Computed values

| Crystal | Space group | Case | Method | Average volume per atom [Å3/atom] | experimental value |
|---|---|---|---|---|---|
| RbICl | #2 | - | rev-vdW-DF2 | 40 | - |
| ScMoAl | Amm2 | - | r²SCAN | 18 | - |
| BaCdTiSe4 | P21/m | +1% biaxial strain in the (100) plane | r²SCAN | 30 | - |
| ordered Zr0.5Ti0.25Hf0.25O2 | #21 | - | r²SCAN | 14 | - |
| Na2Cr2USe6 | C2/m | - | r²SCAN | 24 | - |
| SrEuH2Br2 | #99 | - | r²SCAN | 21 | - |
| ErMgSn | #139 | - | r²SCAN | 25 | - |
| WO3 | #193 | - | r²SCAN | 15 | WO3 (P21/c): volume = 13.24 Å³/atom (diffraction) |